Computed values

| Formula | Symmetry | System | Method | Volume [Å³/atom] | experiment |
|---|---|---|---|---|---|
| Nb4Ru5Al | P4/mmm | - | PET-OMat-S (machine-learned potential) | 15.6 | - |
| Y3Sc2Al3O12 garnet | - | - | SCAN | 11.7 | volume = 11.55 Å³/atom (diffraction) |
| CdPb4Te5 | I4/mmm | - | GFN1-xTB (tight binding) | 30.0 | - |
| La2PtNi3 | #166 | - | vdW-DF-cx | 17.0 | - |
| Zr2VW | #166 | - | MACE-MPA-0 (machine-learned potential) | 18.7 | - |
| InGa3Te3S | #156 | - | PET-OMAD-S+D3(BJ) (machine-learned potential) | 27.2 | - |
| SrLaPt2P2 | #164 | -2% biaxial strain in the (0001) plane | PET-OMat-S (machine-learned potential) | 21.4 | - |
| Ti3Fe2Ga | #123 | - | LDA | 13.0 | - |
| NiSiO3 | #15 | - | r2SCAN+U | 10.7 | - |
| MgIn2SnAs4 | #39 | - | PBEsol | 27.9 | - |
| Ba2CoZnN2 | #47 | - | PBEsol | 18.9 | - |
| W2Pd3Pt4 | #12 | - | r2SCAN | 15.0 | - |
| Rh8Cu | I4/mmm | - | r2SCAN | 13.6 | - |
| Sr2AgGa4Sn3 | P-4m2 | - | r2SCAN | 25.0 | - |
| InAlP2 | #115 | - | MACE-MPA-0 (machine-learned potential) | 23.5 | - |
| MgPd2Zn3 | P6/mmm | - | HSE06 | 16.4 | - |
| Rb2Cd2H4ClF | #139 | - | PET-MAD-S 1.6 (machine-learned potential) | 17.7 | - |
| Zr5RuSb2 | #140 | - | r2SCAN | 21.7 | - |
| Ru2PtAl3 | #123 | - | WC | 13.6 | - |
| Cs2Cu3PaCl12 | R-3m | - | r2SCAN+U+rVV10 | 30.9 | - |
| Y4AsSb3 | Cmmm | - | mBEEF | 28.5 | - |
| NiAuBi3 | P21/m | - | r2SCAN+rVV10 | 24.4 | - |
| Ti2Fe2Ir2ZnSi | #99 | - | r2SCAN | 12.7 | - |
| Mg4Sc6HfZr | #139 | -1% biaxial strain in the (001) plane | PET-MAD-S 1.6 (machine-learned potential) | 23.5 | - |
| Nb3Hf2Ta3C8 | #10 | - | PBEsol | 11.2 | - |
| InAlTe2 | I-42d | - | r2SCAN+rVV10 | 32.9 | - |
| La4Pd8Au16H | P4/mmm | no spin | r2SCAN | 18.6 | - |
| Pd3Pt | #187 | - | r2SCAN | 15.1 | - |
| cation-ordered rock-salt Li3NbO4 | - | - | r2SCAN | 9.2 | volume = 9.30 Å³/atom (295 K, diffraction) |
| Ag10AlCd | #12 | -1.5% biaxial strain in the (010) plane | r2SCAN | 17.1 | - |
| Zr2TiPd2Si3 | #36 | - | MACE-MPA-0 (machine-learned potential) | 16.3 | - |
| LaNb4O6 | P4/mmm | - | r2SCAN | 12.7 | - |